Simulation summary

Crystal & Space group & Case & Functional & Remark & Result & experimental value \\
\hline
ordered Sn$_{0.5}$Ge$_{0.5}$O$_{2}$ & #109 & aluminum replacing germanium, in the growth limit that most favours this defect & r2SCAN with HSE06 band edges & further charges may be stable & defect formation energy ΔH$_{D}$,q (q = 0, E$_{F}$ = E$_{V}$) 1.58 eV; defect formation energy ΔH$_{D}$,q (q = -1, E$_{F}$ = E$_{V}$) 2.39 eV & - \\
Sr2InTaO6 & C2/m & - & r2SCAN meta-GGA & - & average volume per atom 13.5 Å^3/atom & volume = 13.61 Å³/atom (diffraction) \\
V-Mo-Cr compound V$_{4}$Mo$_{3}$Cr & #123 & - & r2SCAN meta-GGA & metallic, and in good metals electrons carry most of the heat & bulk modulus divided by modulus of rigidity 3.04; compressional wave velocity 5.87 km/s; shear sound velocity 2.81 km/s; average speed of sound 3.16 km/s; T$_{Debye}$ 391 K; minimum lattice contribution to the thermal conductivity 1.1 W/(m·K) & - \\
V-Pd-Cu compound V$_{2}$PdCu & #123 & - & GGA-PBEsol & - & near-Fermi-level density of states (DOS, window half-width ≈ 0.2 eV) 1.037 states/eV per atom; ⟨v$_{F}$⟩ 3.278 10⁵ m/s; VRH shear modulus G 88.33 GPa; polycrystalline Young's modulus (Hill) 231.7 GPa; elastic constant C$_{11}$ 356.8 GPa; elastic constant C$_{12}$ 107.5 GPa & - \\
actinium mercury oxide (Ac$_{2}$HgO$_{2}$) & #139 & - & r2SCAN+rVV10 & - & width of the photon-energy range with hyperbolic dispersion 0.23 eV; mean imaginary part of the interband dielectric function from 800 to 2500 nm 9.8 & - \\
LiTa3O8 & C2/c & Li on Ta's site, site 8f at 0.24 0.09 0.75, in the growth that favours it most & r2SCAN with HSE06 band edges & - & formation energy (E$_{F}$ = E$_{g}$/2) 3.52 eV & - \\
gallium vanadium oxide (GaVO$_{4}$) & #63 & - & r2SCAN+U+rVV10 & - & net magnetization 0.00 Bohr magnetons per atom & - \\
YF3 & P-3c1 & - & r2SCAN meta-GGA & - & average volume per atom 11.5 Å^3/atom & YF3 (Pnma): volume = 11.95 Å³/atom (diffraction) \\
As$_{2}$Te$_{3}$O$_{11}$ & #2 & - & r2SCAN+rVV10 & - & elastic stiffness constant C$_{11}$ 147 GPa; elastic stiffness constant C$_{12}$ 16.3 GPa; elastic stiffness constant C$_{13}$ 22.0 GPa; elastic stiffness constant C$_{22}$ 58.8 GPa; elastic stiffness constant C$_{23}$ 32.8 GPa; elastic stiffness constant C$_{33}$ 51.5 GPa & - \\
Sc-Ni-Ga compound ScNi$_{4}$Ga$_{8}$ & #139 & - & r2SCAN meta-GGA & - & Ga 4p orbital occupancy per atom 2.3; E$_{F}$-referenced center of mass of the occupied Ga 4p partial DOS -4.56 eV & - \\
Cs1 F6 Li1 Pb1 & P312 & - & GGA-PBEsol & - & lowest q = 0 optical phonon frequency ν$_{opt}$ (minus sign if imaginary) 46.12 cm^-1; mean high-frequency relative permittivity 2.179; directionally averaged long-wavelength refractive index 1.476; optical birefringence (extraordinary minus ordinary) -0.017 & - \\
antimonene monolayer on an As(01$\bar{1}$2) electrode & - & - & r2SCAN+rVV10 & - & rigid work of separation 0.342 J m-2; interfacial spacing 3.31 Å; contact work function 4.55 eV; ΔE$_{vac}$ on adding the sheet -0.307 eV & - \\
Sc-Zr-Ru compound ScZr$_{3}$Ru$_{4}$ & #166 & niobium replacing scandium, site fraction 1/4 & HSE06 hybrid DFT & - & near-Fermi-level density of states (DOS, window half-width ≈ 0.4 eV) 0.197 states/eV per atom & - \\
hexagonal Li$_{2}$O$_{2}$ & #194 & element: Li & harmonic phonons in HSE06 (as a correction to r2SCAN's) & - & HSE06 rms displacement of Li along one axis at 0 K 0.0838 Å; HSE06 rms displacement of Li along one axis at 298 K 0.111 Å & - \\
zinc beryllium sulfide (ZnBe$_{2}$S$_{3}$) & #43 & 600 K & r2SCAN meta-GGA & - & phonon frequency below which 50% of the heat is carried for a grain size of 100 nm 75 cm^-1; phonon frequency below which 90% of the heat is carried for a grain size of 100 nm 224 cm^-1 & - \\
TiIr7 & Fm-3m & Ni substituting for Ir (next to 10 Ir and 2 Ti), 1 in 28 & r2SCAN meta-GGA & - & cell parameter a 7.677 Å; average nearest-neighbor distance at the 12-coordinate dopant site 2.701 Å; per-atom volume change ΔV/V$_{0}$ -0.662 % & - \\
zirconium iridium copper silicide (Zr$_{2}$Ir$_{3}$CuSi$_{4}$) & #115 & (001) plane strained biaxially by +3% & r2SCAN meta-GGA & - & average volume per atom 15.8 Å^3/atom & - \\
barium thallium niobium oxide (Ba$_{2}$TlNbO$_{6}$) & #148 & - & GGA-PBEsol & - & average volume per atom 14.7 Å^3/atom & - \\
calcium vanadium oxide (CaV$_{5}$O$_{7}$) & #14 & - & r2SCAN+U & - & shear modulus 70.6 GPa; Young's modulus of elasticity 187 GPa; Poisson ratio 0.33; theoretical density 4.99 g/cm3; bulk modulus (K) 179 GPa; Ranganathan–Ostoja-Starzewski anisotropy index 0.93 & - \\
Y-Ni compound Y$_{2}$Ni$_{3}$ & #43 & - & r2SCAN meta-GGA & - & R(450 nm) 53 %; R(550 nm) 56 %; R(633 nm) 59 %; R(650 nm) 59 % & - \\
SrCaPt3Zn & R3m & -1.5% uniaxial strain along [1-100] & MACE-MPA-0 (machine-learned potential) & - & lowest q = 0 optical phonon frequency ν$_{opt}$ (minus sign if imaginary) 72.94 cm^-1 & - \\
Mn$_{3}$O$_{4}$F$_{2}$ & #2 & - & r2SCAN+U & - & maximum spin moment within an atomic sphere 3.40 Bohr magnetons & - \\
Ni2TeSe & Cm & - & r2SCAN meta-GGA & - & volume-normalised absorption cross-section of a small spherical particle in water over 400–700 nm 37 μm²/μm³; volume-normalised absorption cross-section of a small spherical particle in water over 700–1350 nm 4.8 μm²/μm³ & - \\
amorphous Hf48Y20Al17La15 oxide & - & - & r2SCAN+rVV10 & a learned potential made the glass & high-frequency dielectric constant ε$_{∞}$ 4.05; static permittivity ε$_{s}$ 20.5 & - \\
Cu2O3 & Fdd2 & V on Cu's site, in equilibrium with the phases into which the crystal would decompose & r2SCAN with HSE06 band edges & further charges may be stable & defect formation energy ΔH$_{D}$,q (q = +2, E$_{F}$ = E$_{V}$) -1.52 eV; defect formation energy ΔH$_{D}$,q (q = +1, E$_{F}$ = E$_{V}$) -0.31 eV & - \\
B$_{2}$SO$_{6}$ & #155 & - & r2SCAN+rVV10 & - & net magnetization 0.00 Bohr magnetons per atom & - \\
amorphous Be2Ta2O7 on GaN & - & - & r2SCAN with hybrid band edges & a learned potential made the glass; this method failed a lab check: barrier for electrons & CBO (Be$_{2}$Ta$_{2}$O$_{7}$ relative to GaN) 1.56 eV & - \\
wurtz-stannite Li$_{2}$CdSiS$_{4}$ & - & - & r2SCAN meta-GGA & - & refractive index for light polarized along the a axis 2.142; index of refraction for b-polarized light 2.008; refractive index n$_{c}$ (E ∥ c) 2.101 & - \\
molybdenum aluminum silicide (Mo$_{2}$AlSi) & #99 & - & r2SCAN meta-GGA & - & average volume per atom 14.5 Å^3/atom & - \\
Ir-Au-In compound Ir$_{3}$Au$_{2}$In$_{8}$ & #65 & - & r2SCAN meta-GGA & - & volume-normalised absorption cross-section of a small spherical particle in water over 400–700 nm 18 μm²/μm³; volume-normalised absorption cross-section of a small spherical particle in water over 700–1350 nm 5.6 μm²/μm³ & - \\
GeS$_{2}$ & #137 & selenium replacing sulfur, site fraction 1/16 & DFT-LDA & - & calculated width of the largest electronic gap close to E$_{F}$ 0.707 eV; calculated energy gap between occupied and unoccupied states 0.707 eV & undoped GeS2 (amorphous): optical gap = 3.07 eV (298 K, Tauc gap) \\
lanthanum cobalt tin antimonide (LaCo$_{2}$SnSb) & #129 & - & r2SCAN+SOC & - & local orbital moment on La for spin quantisation along the c axis 0.000 Bohr magnetons & - \\